Calculated properties

Zn2SrSb2 (P-3m1) by r²SCAN+rVV10 (remark: may be too low, without LO-TO splitting) => highest phonon frequency 186 cm-1
KCdNiCl6 (C2) by r²SCAN+U+rVV10 => distance to the next valence band of its spin 0.00 eV
BiCa3P (C2/c) by r²SCAN+rVV10 => electrons per atom (filled shells, Bi 6s) 1.8, band centre from the valence band top (filled shells, Bi 6s) -9.65 eV, electrons per atom (filled shells, Bi 6p) 4.9, band centre from the valence band top (filled shells, Bi 6p) -1.02 eV, electrons per atom (filled shells, P 3p) 5.0, band centre from the valence band top (filled shells, P 3p) -1.60 eV
Fe13Si2 (P-1) by r²SCAN (remark: not an altermagnet) => spin polarisation of a current along its best direction 0.00 %, largest altermagnetic splitting 0.00 eV, mean altermagnetic splitting 0.000 eV
zinc nitride (Ia-3), Ge-on-N substitution (Ge_N) (site 1 of 2), site fraction 1/16 by HSE06 => calculated widest gap near the Fermi level 0.371 eV, calculated gap between filled and empty levels 0.371 eV, net spin moment of the cell 1 μB, largest spin moment on one atom 0.259 μB [experimental value: Zn3N2 (Ia-3): optical gap = 1.28 eV (film, optical transmission)]
TaAg3Ca2O6 (C2/m) by r²SCAN => electronic permittivity 4.89, ionic permittivity 5.65, refractive index 2.21, birefringence 0.041, reflectance below the gap 0.142, electronic polarisability 24.7 Å³ per formula unit
CaRb2CsF5 (Immm) by r²SCAN => energy above hull 16 meV/atom, cohesive energy 4.30 eV/atom, density 3.82 g/cm³
Ag6MgY (C2/m) by r²SCAN => interband ε2 (3 eV) 7.1, interband ε2 (5 eV) 4.5
Pt3Y5(0001) surface (P63/mcm), Y3Pt3-terminated, with 2 Y beneath by r²SCAN => work function 3.34 eV
Cu2Ni3La (P6/mmm) by PBEsol => density of states within about 0.2 eV of the Fermi level 0.578 states/eV per atom, Drude plasma energy (mean over directions) 3.738 eV, Drude plasma energy (in the basal plane) 3.179 eV, Drude plasma energy (along c) 4.660 eV, resistivity times mean free path, ρλ (mean over directions) 13.58 10⁻¹⁶ Ω m², resistivity times mean free path, ρλ (in the basal plane) 16.14 10⁻¹⁶ Ω m²
GaLiSi2O6 clinopyroxene (C2/c), Sn-on-Ga substitution (Sn_Ga) by r²SCAN with HSE06 band edges (remark: The perfect crystal gains by a distortion that a defect or a carrier set off in another calculation, so it is probably unstable at 0 K, and these numbers are for the undistorted form) => zero phonon line (hole capture at charge -1) 4.86 eV, relaxation energy (hole capture at charge -1) 1.57 eV, mean phonon energy (hole capture at charge -1) 66 meV, lower bound on the Huang Rhys factor (hole capture at charge -1) 23.9, classical barrier to nonradiative capture (hole capture at charge -1) 1.72 eV, emission peak if radiative (hole capture at charge -1) 3.29 eV
Mn4N3 (C2/m) by r²SCAN => volume 10.3 Å³ per atom
Ru5CrTa2B2 (P4/mbm) by r²SCAN => states at Fermi level with spin-orbit coupling 0.35 per eV per atom, cohesive energy with spin-orbit coupling 6.61 eV/atom
vertical MoTeS/hafnium diselenide heterostructure of monolayers by r²SCAN+rVV10 with HSE06 band edges (remark: this method failed a lab check: barrier for holes) => hole barrier from the lower sheet into the upper 0.341 eV
Y3SiTe6 (C2/m) by r²SCAN+D4 => volume 35.3 Å³ per atom
ScHfPd6 (P63/mmc), Y substituting for Sc, 1 in 4 by HSE06 => density of states within about 0.4 eV of the Fermi level 0.208 states/eV per atom
BaMn(SO4)2 (R-3) by r²SCAN+U => hole mass (in the ab plane) 3.2 m_e, hole mass (along c) 26 m_e
PdTa2Se4S2 (C2/m) by r²SCAN+rVV10 => interband ε2 (0.5 eV) 5.7, interband ε2 (0.75 eV) 3.8, interband ε2 (1 eV) 7.7, interband ε2 (1.25 eV) 5.4, interband ε2 (1.5 eV) 6.1, interband ε2 (2 eV) 8.0
Bi4CaSrBa2Ag4 (C2/m) by r²SCAN => volume 30.9 Å³ per atom
Cr2InTlO8 (C2/m) by r²SCAN => electron density of states mass 4.8 m_e, effective density of conduction states at 300 K 2.6e+20 per cm³, distance to the next conduction band 0.27 eV, hole mass 2.6 m_e, hole density of states mass 9.1 m_e, effective density of valence states at 300 K 6.9e+20 per cm³
La2PbHfO6 (R3), on the lattice of La2PbTiO6 by HSE06+BSE (remark: doubtful) => binding energy of the lowest direct exciton 0.530 eV, energy of the lowest bright exciton 3.857 eV, onset of strong absorption (10 per μm) 3.766 eV, reflectance at 589 nm 14.91 %, refractive index at 589 nm 2.258
rock-salt aluminum nitride, N vacancy (V_N), growth conditions giving the lowest defect formation energy by r²SCAN with HSE06 band edges => formation energy with Fermi level at valence band top (charge -3) 19.93 eV
Pt4RhSc5 (P4/mmm) by r²SCAN => permittivity at 633 nm (ε1) -7.6, permittivity at 633 nm (ε2) 7.5
Sn3Ge4Si5 (Pm), As-on-Ge substitution (As_Ge) (next to 2 Ge and 2 Si), site fraction 1/8 by r²SCAN => substitution energy 0.41 eV